Within DFT (r2SCAN), B1 LaS is found to have a D(E) averaged from about 0.2 eV below to about 0.2 eV above EF of 0.551 states/eV per atom, a mean carrier speed at the Fermi energy of 7.277 10⁵ m/s, a G_Hill of 42.75 GPa, a Young's modulus (Voigt–Reuss–Hill average) of 109.8 GPa, a stiffness matrix element C11 of 201.4 GPa and a stiffness matrix element C12 of 26.35 GPa.
Within r²SCAN+D4, GaB2F7 (space group P1, no. 1) is found to have an E_form of -2.77 eV per atom.
A 2D sheet of ordered W0.5Mo0.5O2 (space group Cm, no. 8) (2 ML) was studied in PET-OMat-S+D3(BJ) (machine-learned potential), where its cleavage energy Ecl equals 0.41 J/m².
TiPdSi2 (space group Pmmm) was studied in DFT (PBE) (remark: doubtful: it includes the strain energy of another functional's geometry), where its E_form equals -0.51 eV per atom.
Within DFT (PBE), GaP is found to have a hole effective mass (harmonic mean over directions) of 0.214 mₑ. In the lab, GaP (F-43m) shows a hole mass of 0.67 m_e (sphalerite).
Within r²SCAN+rVV10, Cs2(HF2)Br (space group C2/m, no. 12) is found to have a magnetic moment per atom of 0.00 μB per atom.
HfSiC2 (space group R3m) was studied in DFT (PBEsol), where its softest optical mode frequency at q = 0 (negative if unstable) equals 124.0 cm⁻¹.
Within PET-MAD-S 1.6+D3(BJ) (machine-learned potential), a 2D sheet of 4H-SnS2 (4 ML) is found to have a cleavage energy Ecl of 0.31 J/m².
Within DFT (r2SCAN), BaPt2Zn3 (space group Cmcm, no. 63) is found to have a G-modulus of 26 GPa and a Young's modulus (Y) of 71 GPa.
Within optB86b-vdW, HgPtO (space group R3m, no. 160) is found to have a largest local moment of 0.40 μB, a magnetic polarization J of 0.00 T, a magnitude of the spin polarisation of the Fermi-level density of states of 0.0 % and an energy advantage of parallel spin alignment over the best alternative arrangement of -13 meV per magnetic atom.
Within DFT (PBE), LiTaCoGa (space group F-43m, no. 216) is found to have an E_form of -0.31 eV per atom.
Within MACE-MPA-0 (machine-learned potential), CaMg4Nd (space group F-43m, no. 216) (remark: not the ground state) is found to have a softest optical mode frequency at q = 0 (negative if unstable) of 91.41 cm⁻¹.
Within DFT (PBE), La3Ge (space group Pm-3m, no. 221) is found to have a ρ_calc of 6.91 g/cm3, a cohesive energy of the solid of 4.49 eV per atom and a D(EF) of 1.37 per eV per atom.
Within DFT (r2SCAN), BaSrGa4H4 (space group P-3m1) is found to have a ρ_calc of 5.09 g/cm3, an energy relative to the most stable decomposition products of 2 meV atom⁻¹, a cohesive energy of the solid of 2.99 eV per atom and a D(EF) of 0.04 per eV per atom.
Within hybrid DFT (HSE06), Ac2TiSeS4 (space group P21, no. 4) is found to have a calculated direct gap Eg^dir of 0.88 eV.
TaCo2 (space group Fd-3m, no. 227) (spin polarization neglected) was studied in DFT (r2SCAN), where its ρ_calc equals 13.42 g/cm3, its cohesive energy of the solid equals 5.85 eV per atom and its D(EF) equals 1.74 per eV per atom. In experiments on TaCo2 (α, MgZn2 type, P63/mmc), the density is 12.73 g/cm³ (X-ray density, X-ray diffraction).
LaGeBr (space group P4/nmm, no. 129) was studied in r²SCAN+rVV10, where its ρ_calc equals 6.14 g/cm3, its energy relative to the most stable decomposition products equals 88 meV atom⁻¹, its cohesive energy of the solid equals 4.71 eV per atom and its D(EF) equals 0.20 per eV per atom.
LaHfBO5 (space group C2, no. 5) was studied in DFT (PBE), where its V/N equals 13.2 Å^3/atom.
CaMgZnAs2 (space group P2/m) was studied in DFT (r2SCAN), where its magnetic moment per atom equals 0.00 μB per atom.
ZnSiB2O6 (space group P2, no. 3) was studied in DFT (r2SCAN), where its calculated direct gap Eg^dir equals 5.28 eV.
hexagonal diamond Si (space group P63/mmc, no. 194) (uniaxial [11-20] strain of +2.4%, laterally clamped) was studied in hybrid DFT (HSE06), where its calculated VBM–CBM gap equals 0.70 eV. Experimentally, unstrained Si (4-layer polytype, P63/mmc) has a band gap of 1.2 eV (optical transmission).
Within r²SCAN+rVV10, BaTh4Pt5 (space group Cmcm, no. 63) is found to have a magnetic moment per atom of 0.00 μB per atom.
CaLa2ZrO6 (space group P21/c, no. 14) was studied in r²SCANh, where its V/N equals 14.5 Å^3/atom.
Within DFT (PBE), Ca2Zr3Ni5Sb5 (space group Imm2) is found to have an E_form of -0.72 eV per atom.